First-principles data

According to HSE, C₅H₄O₂S₃ (P2₁/c, #14) has a computed band gap of 2.57 eV.
At the PBEsol+DMFT level, Ti₂VIr₂CoAl₂ (P4̄m2, #115) (P4̄m2-ordered, unlike-pair fraction 100%) shows a largest lasting magnetic moment of any d shell in the paramagnetic regime of 2.400 Bohr magnetons and an instantaneous d-shell moment (maximum over sites) of 2.804 Bohr magnetons.
According to r²SCAN, Hf₂Si (I4/mcm, #140) has a small-sphere absorption in water over the 400–700 nm range of 13 μm²/μm³ and a small-sphere absorption in water over the 700–1350 nm range of 5.2 μm²/μm³.
At the linear response in r2SCAN level, Sc5AsS4 (Immm) shows a λ of 0.64.
According to r2SCAN+rVV10, CsSH (I4/m, #87) has a bulk modulus K of 18 GPa.
At the r²SCAN level, Ni2AuZn8 (C2/m) shows a N(EF) including spin-orbit coupling of 0.29 per eV per atom.
According to r²SCAN, CaPdSi₃ (I4mm, #107) has a product of resistivity and electron mean free path along the least favourable axis of 20.6 ×10⁻¹⁶ Ω m².
According to MACE-MPA-0 (machine-learned potential), Co2Ni2GeSi (P4mm) has an average volume per atom of 11.7 A^3/atom.
According to r²SCAN, Y₄MgAu₅ (P4/mmm, #123) has a N(EF) including spin-orbit coupling of 0.51 per eV per atom.
At the r2SCAN+rVV10 level, SnGeSe4 (P-42c) shows an ab-plane effective electron mass of 0.20 mₑ and an effective electron mass in the c direction of 0.19 mₑ.
According to r2SCAN+U, Sr3Nb2VO9 (P-3m1) has an energy above the convex hull of 0.0 meV atom⁻¹ and a ρ_calc of 5.55 g/cm3.
At the r2SCAN+rVV10 level, Ni₃Sn₄ (001) [C2/m] grown on ScAlN₂ (110) [Pmc2₁] [wurtzite (10-10)] (remark: this method failed a lab check: work of separation) shows a separation work of 1.48 J/m^2.
At the PET-MAD-S 1.6 (machine-learned potential) level, Rb₂ThAu₂Te₄ (C2/m, #12) (remark: without LO-TO splitting) shows a maximum zone-center phonon frequency (no LO-TO splitting) of 154 cm⁻¹.
According to r2SCAN+rVV10 with HSE06 band edges, InAs (110) [F4̄3m] grown on Ga₇Te₁₀ (011̄2) [R32] has a band offset VBM(film) − VBM(substrate) of 0.314 eV and a band offset CBM(film) − CBM(substrate) of -0.883 eV.
According to r²SCAN, Ba2Sn3 (Cmce) (remark: metallic, and in good metals electrons carry most of the heat) has a Pugh's ratio B/G of 2.00, a longitudinal speed of sound of 3.11 km/s, a transverse speed of sound of 1.70 km/s, a mean sound speed of 1.90 km/s, a Debye temperature of 172 K and a lower limit of lattice thermal conductivity of 0.33 W m-1 K-1.
At the M06-SX level, NiAs-type MgTe (P6₃/mmc, #194) (biaxial ε∥ = +4.5%, (0001) plane) shows an average volume per atom of 27.7 A^3/atom. In the lab, unstrained MgTe (P63mc) shows a volume of 32.42 Å³/atom (diffraction).